Simulation summary

r²SCAN+U shifted to the HSE06 gap gives Pb3Fe2(PO4)4 in P21/c an energy at which direct absorption first reaches 1 per micrometre of 3.65 eV, a calculated absorption threshold measured from the band-gap energy of 0.05 eV, an energy at which direct absorption first reaches 10 per micrometre of 4.04 eV, a direct absorption coefficient at 589 nm of 0.00 per μm and an ideal solar conversion efficiency of a 0.5 micron thick PV cell without phonon-assisted absorption of 0.7 %.
DFT (PBEsol) gives NiPtF6 in R-3 (+1.5% biaxial strain parallel to (10-10)) a largest single-site spin moment (m_max) of 1.611 μ_B, a ΔE vs. the undeformed cell of 1.587 meV atom⁻¹ and a half-trace of the in-plane stress tensor (compression negative) of 1.419 GPa.
r²SCAN+rVV10 predicts that K2NiF4-type rubidium tetrachlorocadmate has a rubidium 4p occupation number per atom of 6.0, a centre of gravity of the occupied Rb 4p states with respect to the top of the valence band of -8.72 eV, a cadmium 4d occupation number per atom of 10, a centre of gravity of the occupied Cd 4d states with respect to the top of the valence band of -6.53 eV, a chlorine 3p occupation number per atom of 5.7 and a centre of gravity of the occupied Cl 3p states with respect to the top of the valence band of -1.10 eV.
DFT (PBEsol) gives TiNbMnRu in F-43m an E_form of -0.40 eV/atom.
DFT (LDA) predicts that InS (indium monosulfide) in Fm-3m (1.5 GPa) has a D(E) averaged from about 0.2 eV below to about 0.2 eV above E_F of 0.490 states/eV per atom and an average v_F of 7.891 10⁵ m/s.
DFT (r2SCAN) gives the Y(Sc) defect (site 2 of 3) in Sc6ZnSnN8 in P-42m (substituted fraction x = 1/12) a calculated largest eigenvalue gap in the neighborhood of the Fermi level of 1.905 eV and a calculated HOMO-LUMO gap of 1.905 eV.
DFT (r2SCAN) gives CrPt12In3 in P4/mmm a Cr-site V_zz of 1.34 ×10²¹ V/m², a modulus of the chromium nuclear quadrupole coupling e²Qq/h of 4.84 MHz and a highest ν_NQR(Cr) of 2.43 MHz.
HSE06+SOC gives Hf2RuPdSb2 in I-42d a Seebeck coefficient α at 600 K without doping of 179 uV/K and a Seebeck coefficient α at 900 K without doping of 131 uV/K.
DFT (r2SCAN) gives Co0.89P0.06B0.05 glass (remark: a learned potential made the glass; some cells are partly ordered) an isochoric specific heat capacity from harmonic phonons at 500 K of 0.438 J/g·K and an isochoric specific heat capacity from harmonic phonons at 600 K of 0.443 J/g·K.
r²SCAN with HSE06 band edges predicts that the V(Zn) defect in spinel ZnSc2S4 (in the growth regime where the defect forms most readily) has an energy of formation for net charge +4 with the electron chemical potential at the VBM of 1.70 eV, an energy of formation for net charge +3 with the electron chemical potential at the VBM of 1.61 eV, an energy of formation for net charge +2 with the electron chemical potential at the VBM of 1.46 eV, an energy of formation for net charge +1 with the electron chemical potential at the VBM of 2.55 eV and an energy of formation for net charge -2 with the electron chemical potential at the VBM of 3.06 eV.
r²SCAN with HSE06 band edges gives cobalt distannide deposited on 4H-SiC(000-1) (remark: this method failed its lab check) a Schottky barrier height for electrons of 1.56 eV and a Schottky barrier height for holes of 1.57 eV.
DFT (r2SCAN) gives InGa6P7 in R3m (2 GPa) a frequency of the lowest Γ-point optical mode (negative values denote imaginary frequencies) of 41.60 cm^-1, a ⟨ε_∞⟩ of 9.348 and an isotropically averaged refractive index n(λ → ∞) of 3.057.
DFT (r2SCAN) predicts that the (100) facet of Cu2PSe4 in I-42m (2 Se termination above Cu2P) has a mean tensile surface stress (τ_11 + τ_22)/2 of 0.0 N/m.
hybrid DFT (HSE06) gives IrPt4Ni3 in I4/mmm a net spin moment of 0.52 μB per atom.
DFT (r2SCAN) gives PbNbO3 in Pm-3m an incompressibility of 195 GPa.
DFT (r2SCAN) predicts that TiTaCuAu in P4mm has a ħω_p (intraband, unscreened) of 3.36 eV, a lowest bare plasma energy over all polarisations of 1.73 eV, a first (lowest) plasmon energy of 15.11 eV, a solar-weighted absorptance of an optically thick sample of 45 %, a T_lum (film thickness 10 nm) of 14 % and a spectral width of the indefinite-permittivity range of 0.00 eV.
DFT (r2SCAN) predicts that CuRhAsO6 in P-31c (T = 600 K) has a κ_lat (a axis) of 4.5 W/(m K), a lattice thermal conductivity along the b axis of 4.5 W/(m K) and a κ_L,c of 2.8 W/(m K).
DFT (r2SCAN) predicts that HfFeNiAl in F-43m has an incompressibility of 157 GPa.
DFT (r2SCAN) gives Ta3Fe7CoSn in R3m (remark: doubtful: it includes the strain energy of another functional's geometry) a mixing energy relative to Ta3Fe8Sn and Ta3Co8Sn in the R3m structure of 5.930 meV atom⁻¹.
r²SCAN and r²SCAN+rVV10 predicts that C6H8BKN4 in Cmc21 (remark: signs depend on the cell's orientation) has a Pockels tensor component r33 (electronic part) of -0.36 pm/V, a Pockels tensor component r23 (electronic part) of 0.07 pm/V, a Pockels tensor component r42 (electronic part) of 0.08 pm/V, a Pockels tensor component r13 (electronic part) of 0.00 pm/V and a Pockels tensor component r51 (electronic part) of 0.00 pm/V.
r²SCAN+rVV10 predicts that LaMnInSe3 in P21/m has a hole effective mass along b of 0.63 m_0, an effective hole mass 11° away from the [10−1] direction of 0.84 m_0 and a hole effective mass at 23° from the normal to the bc plane of 1.7 m_0.
r²SCAN+U gives MnTi4(PO4)6 in R-3 a mean phonon frequency ⟨ω⟩ for Mn atoms of 150 cm^-1, a mean phonon frequency ⟨ω⟩ for Ti atoms of 334 cm^-1, a mean phonon frequency ⟨ω⟩ for P atoms of 645 cm^-1 and a mean phonon frequency ⟨ω⟩ for O atoms of 507 cm^-1.
DD-r²SCANH with spin-orbit coupling gives ilmenite-type zinc metastannate in R-3 a calculated band gap of 4.36 eV. Experimentally, it has an optical gap of 3.7 eV (at an unstated temperature, by optical absorption).
DFT (r2SCAN) gives Tm on AlP(001) an interfacial energy γ of -1.69 J m⁻².
r²SCAN+rVV10 predicts that Sr5Ag2Bi5 in C2/m (remark: metallic, and in good metals electrons carry most of the heat) has a B/G of 1.89, a longitudinal acoustic velocity of 3.01 km s⁻¹, a shear-wave speed c_s of 1.68 km s⁻¹, a Debye sound velocity v_D of 1.87 km s⁻¹, a Θ_D of 173 K and a minimum phonon thermal conductivity of 0.35 W/(m K).
DD-RSH-CAM predicts that the C(As) defect in Ti2Rh2SbAs in Pm (Wyckoff position 1a (0.25, 0, 0.24)) has an E(+/0) - E_VBM of 0.08 eV, an E_CBM - E(+/0) of 1.27 eV and an E_CBM - E(0/-) of 1.16 eV.
DFT (r2SCAN) gives NbZn15Sn16As24N8 in P1 an incompressibility of 73 GPa.
HSE06+SOC gives electrons in LuGaO3 in P63cm a Seebeck coefficient at 300 K and a carrier concentration of 1e+18 cm⁻³ of -364 uV/K, a Seebeck coefficient at 300 K and a carrier concentration of 1e+19 cm⁻³ of -175 uV/K and a Seebeck coefficient at 300 K and a carrier concentration of 1e+20 cm⁻³ of -51 uV/K.
r²SCAN+rVV10 gives the (001) facet of K2NdP2S7 in P21/c (KS termination above P) (remark: 4f levels left out) a mean tensile surface stress (τ_11 + τ_22)/2 of 0.5 N/m.
DFT (r2SCAN) predicts that Ba2IrAl2 in R-3m has a barium 5p occupation number per atom of 6.0, a centroid of the occupied Ba 5p PDOS (E_F = 0) of -14.27 eV, an iridium 5d occupation number per atom of 8.3, a centroid of the occupied Ir 5d PDOS (E_F = 0) of -2.63 eV, an aluminum 3p occupation number per atom of 2.5 and a centroid of the occupied Al 3p PDOS (E_F = 0) of -2.93 eV.
DFT (r2SCAN) gives PrCdTl in P63/mmc an average volume per atom of 27.3 Å³ per atom.
r²SCAN+D3(BJ)-ATM predicts that N substituting for O (site 3 of 4) in CuInW2O8 in P2 (1 in 16) has a net magnetic moment of the simulation cell (spin only) of 1 μ_B and a largest single-site spin moment (m_max) of 0.475 μ_B.